## L12 MnPt3, under biaxial strain of -1% in the (111) plane
MACE-MPA-0 (machine-learned potential) results
volume: 15.0 Å³/atom
lab value: unstrained MnPt3 (Pm-3m): volume 14.83 Å³/atom (diffraction)

## spinel ZnIn2O4 (Fd-3m)
DFT-r2SCAN results
volume: 12.7 Å³/atom

## VW4Si10 (I4/mmm)
DFT-r2SCAN results
volume: 13.2 Å³/atom

## NbIr2Cu (#139)
DFT-r2SCAN results
volume: 14.5 Å³/atom

## Sn7S2Se2Te3 (#166)
PET-OMat-S (machine-learned potential) results
volume: 29.0 Å³/atom

## Pd5AuIn2 (#55)
DFT-r2SCAN results
volume: 16.3 Å³/atom

## MnFe2Ni (P4/mmm)
DFT-r2SCAN results
remark: doubtful
volume: 12.2 Å³/atom

## AlP (#136)
DFT-r2SCAN results
volume: 21.4 Å³/atom

## Sc6MgNi2 (#71)
DFT-r2SCAN results
volume: 20.7 Å³/atom

## Tl2NpCl6 (P21/c)
r²SCAN+rVV10 results
volume: 29.6 Å³/atom

## Li4Zn(NH2)6 (#20)
DFT-r2SCAN results
volume: 8.2 Å³/atom

## MgIn2SeSTe2 (#1), P1 atomic arrangement with 67% mixed pairs
DFT-HSE06 results
volume: 31.9 Å³/atom

## Am(CN2)Cl (#11)
DFT-r2SCAN results
volume: 15.1 Å³/atom

## GaI (#225)
r²SCAN+D4 results
volume: 34.7 Å³/atom

## Rb2NaScBr6 (#225)
r²SCAN+rVV10 results
volume: 32.2 Å³/atom

## Z-phase NbCrN, under biaxial strain of +1.6% in the (100) plane
DFT-r2SCAN results
volume: 11.3 Å³/atom
lab value: unstrained NbCrN (P4/nmm): volume 11.36 Å³/atom (diffraction)

## HfAu4Zn3 (P4/mmm)
DFT-r2SCAN results
volume: 16.7 Å³/atom

## MoCrSi4 (#12)
DFT-r2SCAN results
volume: 12.5 Å³/atom

## CaCo2Si (#166)
DFT-r2SCAN results
volume: 17.9 Å³/atom

## PdSn (#62)
DFT-r2SCAN results
volume: 19.5 Å³/atom
lab value: volume 18.74 Å³/atom (diffraction)

## TaNbWRu3 (#99)
DFT-PBEsol results
volume: 15.3 Å³/atom

## CuPdAu7 (#162)
DFT-r2SCAN results
volume: 16.7 Å³/atom

## ZnxMg1−xGeP2 (x = 0.25) (#122), disordered solid solution
DFT-r2SCAN results
volume: 21.5 Å³/atom

## PtNiGe2Si2 (#166), uniaxial strain ∥ [0001]: -1.2%
MACE-MPA-0 (machine-learned potential) results
volume: 16.3 Å³/atom

## FrNa3Li12Ge4O16 (#87)
DFT-r2SCAN results
volume: 11.3 Å³/atom

## AgH4WNTe4 (#82)
rev-vdW-DF2 results
volume: 21.5 Å³/atom

## YZr2B6 (#191)
DFT-r2SCAN results
volume: 10.8 Å³/atom

## In2GaAsSb2 (#119)
PBE0 results
volume: 30.5 Å³/atom

## TiCoRuGa (F-43m)
DFT-r2SCAN results
volume: 13.0 Å³/atom

## KTl2TiBr6 (#2)
r²SCAN+U+rVV10 results
volume: 33.2 Å³/atom

## zircon-type CaCrO4
DFT-r2SCAN results
volume: 13.6 Å³/atom
lab value: volume 13.89 Å³/atom (diffraction)

## SnSbO4 (#65)
r²SCAN+rVV10 results
volume: 12.7 Å³/atom